Within r²SCAN, Ca4Au (Pm-3m, No. 221) is found to have a position of the reflectivity dip of 430 nm and a reflectance at the dip of 46 %. Within r2SCAN+rVV10, palladium sulfite (P21/m, No. 11) is found to have a formation energy per atom of -0.98 eV/atom. Na2PtGe3 (P63/mmc, No. 194) was studied in r²SCAN, where its formation energy per atom equals -0.33 eV/atom. Within PET-OMat-S (machine-learned potential), MnPd5 (P-62m, No. 189) (+2.25% shear strain between [1-100] and [11-20]) (remark: not the ground state) is found to have a lowest zone-center optical phonon frequency (negative if imaginary) of 94.96 1/cm. Bi-site Mg (Mg_Bi) in anti-ThCr2Si2-type La2BiO2 (20% Mg) was studied in r2SCAN+SOC, where its density of states N(E) averaged over approximately E_F ± 0.4 eV equals 0.214 states/eV per atom. N-niobium pentoxide (+2% biaxial strain in the (001) plane, other dimensions held) was studied in HSE, where its calculated band-gap energy equals 3.11 eV. Experiment gives unstrained Nb2O5 (U3O8 type) a band gap of 3.3 eV. Ba3AlO4F (I4/mcm, No. 140) was studied in SevenNet-0+D3(BJ) (machine-learned potential), where its compression modulus equals 82 GPa. ScZrPd6 (P4/mmm, No. 123) was studied in r²SCAN, where its absorption cross section per particle volume (C_abs/V) for a small sphere immersed in water, 400 to 700 nm equals 7.5 μm²/μm³ and its absorption cross section per particle volume (C_abs/V) for a small sphere immersed in water, 700 to 1350 nm equals 1.4 μm²/μm³. Within r²SCAN, potassium metatitanate (Cmcm, No. 63) is found to have a nearest-neighbour Ti–O distance of 1.76 Å and a nearest-neighbour K–O distance of 2.70 Å. Within r2SCAN+U, ZnCoF6 (P-31c, No. 163) is found to have a ⟨μ_spin(Co)⟩ including induced moments of 1 μB. Within r2SCAN+rVV10, (NH4)2S (Fm-3m, No. 225) is found to have an average volume per atom of 9.6 Å³/atom. Within r²SCAN, K2GeF6 (P-3m1) (remark: without LO-TO splitting) is found to have an ω_max(Γ) of 611 1/cm. When it is measured, the highest zone-centre phonon is 630 cm⁻¹ (powder, Raman).